{"formula": "Ca5Ga2As6", "sg": "Pbam, no. 55", "xc": "HSE06", "theoretical band gap [eV]": 0.7}
{"formula": "Hf2Ni4ZnGa", "sg": "P-3m1, no. 164", "case": "(10-10) slab, 10.5-Å-thick slab", "xc": "r2SCAN", "theoretical band gap [eV]": 0.0}
{"formula": "ordered Ga0.2Al0.8N", "sg": "Immm, no. 71", "case": "+3% [010] uniaxial strain, lateral dimensions fixed", "xc": "HSE06", "theoretical band gap [eV]": 4.1}
{"formula": "calcium metavanadate (CaV2O6)", "sg": "C2/m, no. 12", "case": "-0.5% [001] uniaxial strain", "xc": "PBEsol", "theoretical band gap [eV]": 2.8}
{"formula": "CsPbYO3", "sg": "P2_1/m, no. 11", "xc": "HSE06", "theoretical band gap [eV]": 3.7}
{"formula": "HfGe", "sg": "Fm-3m", "experimental value": "HfGe (Pnma): band gap 0 eV (metallic, no gap)", "xc": "PBEsol", "theoretical band gap [eV]": 0.0}
{"formula": "trifluorophosphine (PF3)", "sg": "P6_3, no. 173", "case": "under 3 GPa", "xc": "HSE06+D3(BJ)", "theoretical band gap [eV]": 7.4}
{"formula": "ordered CdTe0.25S0.75", "sg": "P-43m, no. 215", "xc": "DD-r2SCANH with spin-orbit coupling", "theoretical band gap [eV]": 1.9}
{"formula": "IrTaO4", "sg": "I41md", "xc": "SCAN0", "theoretical band gap [eV]": 3.6}
{"formula": "CsDyZnTe3", "sg": "Cmcm, no. 63", "experimental value": "band gap 2.12 eV (orthorhombic, approximate)", "xc": "HSE06, corrected for spin-orbit coupling", "remark": "4f levels left out", "theoretical band gap [eV]": 1.9}
{"formula": "NbVAu2", "sg": "P4/mmm, no. 123", "case": "+1.5% biaxial strain parallel to (110), zero out-of-plane strain", "xc": "r2SCAN", "theoretical band gap [eV]": 0.0}
{"formula": "KMgIrH6", "sg": "P312, no. 149", "xc": "HSE06", "theoretical band gap [eV]": 4.5}